First-principles data

Compound & Symmetry & Case & Theory & Remark & Result & observed \\
\hline
Cu$_{5}$In intermetallic & P-62m & - & DFT-r2SCAN & - & width of hyperbolic range 0.00 eV; mean interband ε2 from 800 to 2500 nm 27 & - \\
nickel niobate (NiNb$_{2}$O$_{6}$) & C2/m & - & DFT-HSE06 & - & mean distance from the Ni site to its 2 nearest neighbours 1.979 Å & - \\
CdSnZn2Te4 & I-4 & - & PET-OMAD-S (machine-learned potential) & - & lowest optical phonon at the zone centre (negative if imaginary) 24.92 cm⁻¹ & - \\
Ge$_{2}$Sc$_{5}$Te$_{2}$ & Cmce & - & DFT-PBEsol & - & calculated band gap 0.00 eV & - \\
α-cristobalite germania & P4$_{1}$2$_{1}$2 & biaxial ε$_{∥}$ = +2%, (110) plane & DFT-PBEsol & - & lowest optical phonon at the zone centre (negative if imaginary) 67.13 cm⁻¹; mean electronic relative permittivity 2.939; long-wavelength refractive index (mean over directions) 1.714 & unstrained GeO2 (P42/mnm): electronic permittivity = 4.1 (in the basal plane); unstrained GeO2 (phase not stated): refractive index = 1.708 (at 589 nm, 4-coordinate polymorph) \\
BaBrTeTl & R-3m & - & r2SCAN+rVV10 & - & energy above hull 70 meV/atom; cohesive energy 3.69 eV/atom; density 5.73 g/cm³; formation energy with spin-orbit coupling -1.516 eV/atom & - \\
ordered Sn$_{0.5}$Ge$_{0.5}$ & Amm2 & - & AM05 & doubtful: it includes the strain energy of another functional's geometry & formation energy 0.13 eV/atom & - \\
AsAuCuK$_{4}$P & Cm & at a pressure of 2 GPa & N12 & doubtful & hole mass (harmonic mean over directions) 2.013 m_e & - \\